Simulation summary

| Compound | Space group | System | Functional | Remark | Result | experimental value |
|---|---|---|---|---|---|---|
| Al6MoWCo4 | I4/mmm | constrained to the Ti6MoWCo4 lattice | PET-OMat-S (machine-learned potential) | - | lowest Γ-point phonon frequency excluding acoustic modes (imaginary reported as negative) -131.8 cm^-1 | - |
| CoMn2Te4 | Fd-3m | - | r2SCAN + SOC | - | orbital contribution to the Co magnetic moment with spins oriented along the a axis 0.163 Bohr magnetons; orbital contribution to the Mn magnetic moment with spins oriented along the a axis 0.039 Bohr magnetons; orbital contribution to the Te magnetic moment with spins oriented along the a axis 0.009 Bohr magnetons | - |
| La8Sn2Ge | C2/m | - | r2SCAN meta-GGA | - | net spin moment with SOC 1.18 μB per formula unit | - |
| Tl2BeCl4 | P2_1/m | - | r2SCAN+rVV10 | - | splitting of the top two valence bands 0.00 eV | - |
| Sc2SeO6 | P321 | temperature: 300 K | r2SCAN meta-GGA | - | lattice thermal conductivity 5.6 W/(m·K); κL (isotopically pure) 5.6 W/(m·K); lattice thermal conductivity including grain-boundary scattering (100 nm grains) 3.8 W/(m·K); lattice thermal diffusivity (D_lat) 2.1 mm²/s; constant-volume heat capacity 2.69 MJ/(m³ K); heat-capacity-weighted relative anharmonic linewidth (% of phonon frequency) 1.5 | - |
| LaY4Sc | C2/m | - | r2SCAN meta-GGA | - | La 5d projected DOS at the Fermi level (states/eV per La atom) 1.09; La 4f projected DOS at the Fermi level (states/eV per La atom) 0.11; Y 4d projected DOS at the Fermi level (states/eV per Y atom) 1.01; Sc 3d projected DOS at the Fermi level (states/eV per Sc atom) 0.86 | - |
| Nb5Ag | Cmmm | - | r2SCAN meta-GGA | - | Nb 4d projected DOS at the Fermi level (states/eV per Nb atom) 0.89; Ag 4d projected DOS at the Fermi level (states/eV per Ag atom) 0.14 | - |
| CaLa2Se3 | Immm | - | r2SCAN+rVV10 | - | density of states at the Fermi level 0.44 per eV per atom | - |
| Sc2RuGa | P4/mmm | - | r2SCAN meta-GGA | - | modulus of elasticity in shear 62.4 GPa; Young's modulus E 158 GPa; Poisson's ratio (μ) 0.27; density 6.17 g/cm³; bulk modulus (K) 112 GPa; universal anisotropy factor AU 0.37 | - |
| X2-Y2SiO5 | - | native silicon interstitial (Si_i), at the allowed chemical potentials that minimize its formation energy | r2SCAN with HSE06 band edges | - | defect formation energy ΔHD,q (q = -2, EF = EV) 14.93 eV | - |
| Sc6PtAu5 | Immm | - | r2SCAN meta-GGA | - | reflectance trough wavelength 490 nm; reflectance at the dip minimum 22 % | - |
| MnGaAlSe4 | I-4 | temperature: 600 K | r2SCAN+rVV10 | - | median mean free path of heat-carrying phonons 39 nm; median vg of heat-carrying phonons 2.1 km/s; median heat-carrier lifetime 16 ps | - |
| LiAuF4 | C2/c | chlorine substituting for fluorine (Cl_F), 8f site, fractional coordinates 0.13, 0.34, 0.18 | r2SCAN with HSE06 band edges | - | number of unpaired electrons in the +1 charge state 1; number of unpaired electrons in the 0 charge state 0.00 | - |
| Ba2CoAuN | P4/mmm | - | r2SCAN meta-GGA | - | shortest Co–N bond length 1.79 Å; shortest Ba–N bond length 2.88 Å; shortest Ba–Au bond length 3.39 Å | - |
| C4H6FeO6 | P212121 | - | HSE06 hybrid DFT | - | largest magnitude of the magnetisation integrated over one Fe-centred atomic sphere 3.46 Bohr magnetons | - |
| Ca2MgF6 | P4_2/mnm | - | r2SCAN shifted to the HSE06 gap | - | zero-frequency electronic refractive index 1.40; optical dielectric constant 1.97; refractive index at 589 nm 1.41; birefringence Δn at long wavelengths 0.021; birefringence (λ = 589 nm) 0.021; Abbe number Vd 110 | - |
| RbPd2Se3 | P-3m1 | - | HSE06 hybrid DFT | - | theoretical band-gap energy 1.31 eV | - |
| Rb4AuH3 | Fmmm | - | r2SCAN meta-GGA | - | hole effective mass (harmonic mean over directions) 0.644 m_e | - |
| NbIrPb | F-43m | - | r2SCAN+SOC | - | cell volume per atom 20.8 Å³/atom | - |
| RbIrTeO6 | P312 | - | r2SCAN meta-GGA | - | energy above the convex hull 19 meV atom⁻¹; cohesion energy 4.18 eV per atom; density 5.53 g/cm³; ΔHf (incl. SOC) -1.161 eV per atom | - |
| Y2Ti2O7 (011) | P2_1/c | - | r2SCAN meta-GGA | - | surface energy γ 1.12 J m⁻² | - |
| Ce4UO10 | I4/m | - | r2SCAN+U | - | number of electrons in occupied 5d states per Ce atom 1.3; mean energy of the filled cerium 5d states measured from the Fermi level -4.81 eV; number of electrons in occupied 4f states per Ce atom 0.9; mean energy of the filled cerium 4f states measured from the Fermi level -2.48 eV; number of electrons in occupied 6d states per U atom 1.5; mean energy of the filled uranium 6d states measured from the Fermi level -5.26 eV | - |
| Tl4OTe | P2_1/m | - | r2SCAN+rVV10 | - | density of states at the Fermi level 0.018 per eV per atom | - |
| FrNpSe3 | Pm-3m | - | r2SCAN+rVV10 | - | absolute value of the spin moment μS at the Np site (SOC included) 2.51 Bohr magnetons; absolute value of the spin moment μS at the Se site (SOC included) 0.21 Bohr magnetons; net spin moment with SOC 1.90 μB per formula unit | - |
| Pnma Ca2Sn(001) on P-3m1 CaMg2N2(0001) | - | - | r2SCAN+rVV10 | - | W_sep 0.83 J m⁻²; minimum interfacial distance 2.39 Å; dipole potential step across the interface 0.90 eV | - |
| Pr2O2Te | I4/mmm | electrons in the conduction band | HSE06 hybrid DFT | - | Seebeck coefficient α for a doping density of 1e+18/cm³ at 600 K -760 μV/K; Seebeck coefficient α for a doping density of 1e+19/cm³ at 600 K -561 μV/K; Seebeck coefficient α for a doping density of 1e+20/cm³ at 600 K -362 μV/K; Seebeck coefficient α for a doping density of 1e+21/cm³ at 600 K -154 μV/K | - |
| TaCoPd | Cmcm | - | r2SCAN + SOC | - | μ_orb of Co (spins ∥ c) 0.079 Bohr magnetons; μ_orb of Pd (spins ∥ c) 0.005 Bohr magnetons; μ_orb of Ta (spins ∥ b) -0.011 Bohr magnetons; μ_orb of Co (spins ∥ b) 0.073 Bohr magnetons; μ_orb of Pd (spins ∥ b) 0.004 Bohr magnetons | - |
| PtSi on Si(110), with segregated C | - | - | r2SCAN with HSE06 band edges | this method failed its lab check | n-type Schottky barrier height 0.80 eV; p-type Schottky barrier height 0.32 eV | - |
| NbMo4Si | Amm2 | under uniaxial strain of +1% in the [001] direction | PET-OMat-S (machine-learned potential) | - | cell volume per atom 15.7 Å³/atom | - |
| YMg11Ag | C2/m | - | r2SCAN meta-GGA | - | spectral width of the hyperbolic regime 0.00 eV; average interband dielectric loss factor ε″ over the 800–2500 nm band 55 | - |
| CsCd2F6 | P-31m | - | r2SCAN meta-GGA | - | Cd atomic magnetic moment μ(Cd) 0.11 Bohr magnetons; F atomic magnetic moment μ(F) 0.14 Bohr magnetons | - |
| 4H-Ge | P6_3/mmc | (11-20)-plane biaxial strain: +2.4% | r2SCAN meta-GGA | - | a-axis lattice constant 4.068 Å; unit-cell edge length c 13.46 Å; density 5.085 g/cm³; nearest-neighbor distance averaged over all atoms 2.475 Å; shortest Ge–X distance (X in the first shell) 2.475 Å; longest center-to-vertex distance in the Ge coordination polyhedron 2.522 Å | unstrained Ge (4-layer polytype, P63/mmc): a = 3.99, c = 13.107 Å (powder X-ray diffraction refinement); unstrained Ge (phase not stated): density = 5.33 g/cm³ (77 K) |